{"compound": "V2Pd8Au", "space_group": "C2/m", "method": "r2SCAN", "11 component of the elastic stiffness tensor in Voigt notation [GPa]": 271, "12 component of the elastic stiffness tensor in Voigt notation [GPa]": 154, "13 component of the elastic stiffness tensor in Voigt notation [GPa]": 114, "22 component of the elastic stiffness tensor in Voigt notation [GPa]": 221, "23 component of the elastic stiffness tensor in Voigt notation [GPa]": 150, "33 component of the elastic stiffness tensor in Voigt notation [GPa]": 261}
{"compound": "AgCl", "space_group": "R3m", "system": "(11-20) surface, 8.4 Å film", "method": "PBEsol", "surface ionization potential [eV]": 6.50, "experiment": "AgCl (Fm-3m): surface ionisation energy 6 eV (photoemission threshold)"}
{"compound": "ordered SrSe0.2S0.8", "space_group": "C2/m, No. 12", "system": "S-site N (NS), site multiplicity 4, Wyckoff letter i, coordinates 0.2, 0, 0.3", "method": "r²SCAN+rVV10 with HSE06 band edges", "remark": "further charges may be stable", "transition level ε(2+/0) measured from the VBM [eV]": 0.59, "transition level ε(2+/0) measured down from the CBM [eV]": 2.70, "transition level ε(0/-) measured from the VBM [eV]": 1.65, "transition level ε(0/-) measured down from the CBM [eV]": 1.64}
{"compound": "hafnium ditelluride (HfTe2)", "space_group": "P6_3mc, No. 186", "method": "r²SCAN+rVV10", "layer height h from lowest to highest nucleus [angstrom]": 3.49, "monolayer strain on release from the crystal [%]": 0.0, "centre-to-centre layer separation in the crystal [angstrom]": 6.87, "minimum interlayer atom–atom distance [angstrom]": 4.09}
{"compound": "V5WMn6", "space_group": "Cmmm", "method": "r2SCAN", "formation energy from the elements [eV per atom]": -0.13}
{"compound": "Al4N3As", "space_group": "Pmm2, No. 25", "method": "HSEsol", "calculated bandgap energy [eV]": 0.00}
{"compound": "Y2ZnSb (yttrium zinc antimonide)", "space_group": "Amm2, No. 38", "method": "r²SCAN+rVV10", "real part of the dielectric function at 633 nm": 5.4, "imaginary part of the relative permittivity at 633 nm": 12}
{"compound": "alpha-molybdenum ditelluride", "system": "Mo-site Co (CoMo)", "method": "r²SCAN+rVV10 with HSE06 band edges", "zero-phonon line (ZPL) for hole capture at q = -1 [eV]": 0.76, "structural relaxation energy after a defect of charge -1 captures a hole [eV]": 0.03, "Eem (radiative h⁺ capture, initial charge -1) [eV]": 0.74, "photoluminescence linewidth at room temperature for recombination of a valence-band hole with the defect in charge state -1 [eV]": 0.09}
{"compound": "Si2CN4", "space_group": "Aea2, No. 41", "system": "interstitial Mo atom (Mo(i)), in equilibrium with the competing phases the host would decompose into", "method": "r²SCAN with HSE06 band edges", "defect formation energy of the +4 charge state for EF at the valence band edge [eV]": 1.22, "defect formation energy of the +2 charge state for EF at the valence band edge [eV]": 1.09, "defect formation energy of the +1 charge state for EF at the valence band edge [eV]": 2.36, "defect formation energy of the 0 charge state for EF at the valence band edge [eV]": 4.49, "defect formation energy of the -1 charge state for EF at the valence band edge [eV]": 8.21}
{"compound": "Zn3Se2S", "space_group": "Cc, No. 9", "method": "r2SCAN", "remark": "signs depend on the cell's orientation", "Pockels coefficient r33 [pm/V]": 2.56, "Pockels coefficient r11 [pm/V]": -1.80, "Pockels coefficient r62 [pm/V]": 1.80, "Pockels coefficient r21 [pm/V]": 1.79, "Pockels coefficient r42 [pm/V]": -1.29, "Pockels coefficient r51 [pm/V]": -1.28}
{"compound": "Ti5Te4 (titanium telluride)", "space_group": "I4/m, No. 87", "system": "-3% uniaxial strain parallel to [110]", "method": "PET-MAD-S 1.6 (machine-learned potential)", "E(ε) − E(0) [meV atom⁻¹]": 6.827, "uniaxial stress (tension positive) [GPa]": -3.323}
{"compound": "Co3F8·2H2O", "space_group": "P-1, No. 2", "method": "r²SCAN+U", "electron DOS effective mass [mₑ]": 15, "conduction band effective density of states Nc at room temperature [cm⁻³]": 1.4e+21, "energy of the next same-spin conduction band above the lowest conduction band [eV]": 0.06, "exchange splitting between the conduction band minima of the two spin channels [eV]": 0.03, "effective hole mass [mₑ]": 27, "density-of-states mass md* for holes [mₑ]": 14}
{"compound": "LiEuS2O8", "space_group": "P-4n2, No. 118", "method": "r2SCAN", "site-resolved magnetic moment (Eu) [μ_B]": 6.08}
{"compound": "cubic gallium(III) arsenide", "method": "SCAN", "C33 [GPa]": 117, "C44 [GPa]": 59.4, "C66 [GPa]": 59.4, "experiment": "C44 60 GPa"}
{"compound": "RbC2N7O6(1 0 0) surface", "space_group": "P-1, No. 2", "system": "outermost layer half a layer of O, subsurface O, from the bulk band edges", "method": "HSE06", "surface ionization potential [eV]": 8.29}
{"compound": "Ba2CaTe3 (barium calcium telluride)", "space_group": "P-3m1, No. 164", "system": "Te-site I (ITe), crystallographic site 2d, x/a = 1/3, y/b = 2/3, z/c = 0.86", "method": "HSE06", "transition level ε(+/0) measured from the VBM [eV]": 2.14, "transition level ε(+/0) measured down from the CBM [eV]": 0.04}